* Rb$_3$Sb$_3$Se$_8$U [R$\bar{3}$m]: r2SCAN+rVV10 magnetic moment 0.0 μ_B/atom
* Ba$_2$O$_6$RhTi [Fm$\bar{3}$m]: r²SCAN magnetic moment 0.1 μ_B/atom
* CaCo$_2$O$_3$ [Cmmm]: HSE06 (remark: doubtful: the run may have ended in a false, metastable or unconverged electronic or spin state) magnetic moment 0.6 μ_B/atom
* Ca$_4$MgO$_5$ [R$\bar{3}$m]: r2SCAN+U magnetic moment 0.0 μ_B/atom
* O$_4$Ra$_2$Th [Pbca]: HSE06 magnetic moment 0.0 μ_B/atom
* O$_{24}$Te$_7$U [R$\bar{3}$]: r²SCAN magnetic moment 0.0 μ_B/atom
* S$_3$Ta [P2$_1$/m]: r2SCAN+rVV10 magnetic moment 0.0 μ_B/atom
* Ba5Ag6 [Cmmm]: r²SCAN magnetic moment 0.0 μ_B/atom
* Cr$_5$Fe$_2$Li$_5$O$_{12}$ [C2]: r²SCAN magnetic moment 0.0 μ_B/atom
* Mn$_4$S$_2$Te$_3$Zn [R3m]: HSE12 magnetic moment 2.0 μ_B/atom
* CrIr$_2$O$_7$ [P$\bar{1}$]: r2SCAN+rVV10 magnetic moment 0.0 μ_B/atom
* Al$_2$EuO$_8$Si$_2$ [P$\bar{3}$c1]: r²SCAN magnetic moment 0.5 μ_B/atom
* FeMn$_2$Ni$_4$Pt [Amm2]: TM magnetic moment 1.6 μ_B/atom
* Cs2NaMoBr6 [Fm-3m]: r2SCAN+U+rVV10 magnetic moment 0.0 μ_B/atom
* B5CN4 [Immm]: r²SCAN magnetic moment 0.0 μ_B/atom
* BCo$_2$ [I4/mcm], uniaxially strained by +1% along [110], zero transverse strain: HSE06 (remark: doubtful: the cells may differ in a second way, such as a distortion that only some of them made, so their differences needn't come from the stated change) magnetic moment 1.0 μ_B/atom [measured: BCo2 (I4/mcm): net moment = 0.54 μB/atom (at a low temperature, by magnetometry, on a single crystal)]
* Cs2KGdF6 [I4/m]: r²SCAN magnetic moment 0.7 μ_B/atom
* GeMn$_2$Pd [P4/mmm]: r2SCAN+rVV10 magnetic moment 2.0 μ_B/atom
* BaNaP [P6$_3$/mmc]: HSEsol magnetic moment 0.0 μ_B/atom
* stannite Cu$_2$S$_4$SnZn: r2SCAN+rVV10 magnetic moment 0.0 μ_B/atom
* AgLiMg$_3$Pd$_2$Sn$_3$ [P3m1]: r2SCAN+rVV10 magnetic moment 0.0 μ_B/atom
* O$_5$RuTi$_2$ [C2/c]: r2SCAN+U magnetic moment 0.0 μ_B/atom
* AmCeCl$_6$ [P$\bar{6}$]: r2SCAN+U magnetic moment 0.9 μ_B/atom
* La$_2$MgMnO$_8$Sr$_2$ [C2/m]: r2SCAN+U magnetic moment 0.0 μ_B/atom
* Cu$_3$O$_4$Zr [C2/m]: r²SCAN magnetic moment 0.0 μ_B/atom
* EuAl2Se2S2 [Cccm]: r2SCAN+rVV10 magnetic moment 1.0 μ_B/atom
* rutile O$_2$V, +2% [110] uniaxial strain: PBEsol+SOC magnetic moment 0.3 μ_B/atom
* Co$_3$Si [I4/mcm], (101) slab, 6.0 Å thin film: HSEsol magnetic moment 1.3 μ_B/atom
* Cu$_4$Ga$_4$Ti$_3$ [Immm]: r²SCAN magnetic moment 0.0 μ_B/atom
* Bi$_2$Sb$_2$Y$_5$ [Cmce]: r2SCAN+rVV10 magnetic moment 0.3 μ_B/atom
* Eu2TiSbO7 [Ima2]: r²SCAN magnetic moment 1.2 μ_B/atom
* F$_7$IrLa [P2$_1$/c]: r²SCAN magnetic moment 0.0 μ_B/atom